Simulation summary

DFT (r2SCAN) gives Na2Ni2TiS4 (C2/m) a distance to the convex hull of 30 meV per atom, a cohesive energy of 4.20 eV atom⁻¹, a DOS at the Fermi level of 0.38 per eV per atom, a γ_band of 8.10 mJ/(mol K²) and a density of 3.71 g/cm^3.
PBEsol+DMFT predicts that Ti2Co (I4/mcm) has a Sommerfeld coefficient γ of 11.091 mJ/(mol K²). In experiments on Ti2Co (Fd-3m), the Sommerfeld coefficient is 5.85 mJ/(mol K²) (by heat capacity, on a single crystal).
r2SCAN+rVV10, harmonic gives Ca7Ge2S6 (R-3m) a band-edge frequency ratio f_upper/f_lower of the first phononic bandgap calculated with r2SCAN (1 if no gap exists) of 1, a vibrational zero-point energy at the r²SCAN level of 36.6 meV per atom and a phonon entropy at 298 K calculated with r2SCAN of 429 J/(mol K).
DFT (r2SCAN) predicts that ThRe4Si2 (Pnnm) has a distance to the convex hull of 0.0 meV per atom, a cohesive energy of 7.03 eV atom⁻¹, a DOS at the Fermi level of 0.38 per eV per atom, a γ_band of 6.23 mJ/(mol K²), a density of 14.62 g/cm^3 and an E_form (SOC) of -0.517 eV atom⁻¹.
r2SCAN+rVV10 gives HfP2O6F2 (P-3m1) a S_vib at 50 K of 24 J/(mol K), a S_vib at 100 K of 65 J/(mol K), a S_vib at 200 K of 145 J/(mol K), a S_vib at 298 K of 210 J/(mol K), a S_vib at 600 K of 358 J/(mol K) and a S_vib at 1000 K of 484 J/(mol K).
PBEsol+DMFT predicts that Mo2Co2PtNi (P4/mmm) has a Sommerfeld coefficient γ of 17.904 mJ/(mol K²).
DFT (r2SCAN) gives Co4Ni8Cu (C2/m) a distance to the convex hull of 39 meV per atom, a cohesive energy of 4.59 eV atom⁻¹, a DOS at the Fermi level of 0.89 per eV per atom, a γ_band of 27.3 mJ/(mol K²) and a density of 9.18 g/cm^3.
DFT (r2SCAN) gives ordered Ba2.5Sr2.5In (C2/m) a distance to the convex hull of 72 meV per atom, a cohesive energy of 2.16 eV atom⁻¹, a DOS at the Fermi level of 0.90 per eV per atom, a γ_band of 12.72 mJ/(mol K²) and a density of 3.67 g/cm^3.
PBEsol+DMFT gives Co3Pt5 (Pmm2) (in the Co3Ni5 lattice) a Sommerfeld coefficient γ of 56.944 mJ/(mol K²).
hybrid HSE06, quasi-harmonic to first order, at constant pressure, with the electrons' part, if any gives ZrAl4C4 (P-3m1) a Cp(300 K) from HSE06 of 153.9 J/(mol K).
DFT-PBEsol predicts that RuCuP (F-43m) has a softest optical mode frequency at q = 0 (negative if unstable) of 222.8 1/cm, an orientation-averaged linear thermal expansion coefficient αL(300 K) of 8.370 ppm/°C, an average Grüneisen parameter at 300 K of 1.894, a heat capacity at constant pressure (300 K) of 68.76 J/(mol K) and a S(298.15 K) of 81.93 J/(mol K).
DFT (r2SCAN) gives MnRh5Pd2 (I4/mmm) a distance to the convex hull of 102 meV per atom, a cohesive energy of 4.90 eV atom⁻¹, a DOS at the Fermi level of 1.32 per eV per atom, a γ_band of 24.96 mJ/(mol K²) and a density of 11.6 g/cm^3.
DFT (r2SCAN) predicts that Hf6Co16Ge7 (Fm-3m) has a distance to the convex hull of 23 meV per atom, a cohesive energy of 5.25 eV atom⁻¹, a DOS at the Fermi level of 0.38 per eV per atom, a γ_band of 25.8 mJ/(mol K²), a density of 11.02 g/cm^3 and an E_form (SOC) of -0.387 eV atom⁻¹.
PBEsol+DMFT predicts that atokite (Pd3Sn) ((111)-plane biaxial strain: +1.5%, cell clamped out of plane) has a Sommerfeld coefficient γ of 1.504 mJ/(mol K²).
DFT (r2SCAN) gives CeCuGa3 (I4mm) a distance to the convex hull of 0.0 meV per atom, a cohesive energy of 3.84 eV atom⁻¹, a DOS at the Fermi level of 0.42 per eV per atom, a γ_band of 5.00 mJ/(mol K²) and a density of 7.37 g/cm^3.
DFT (r2SCAN) predicts that Ti2Pd8Ge (Immm) has a distance to the convex hull of 76 meV per atom, a cohesive energy of 4.73 eV atom⁻¹, a DOS at the Fermi level of 0.40 per eV per atom, a γ_band of 10.3 mJ/(mol K²) and a density of 10.08 g/cm^3.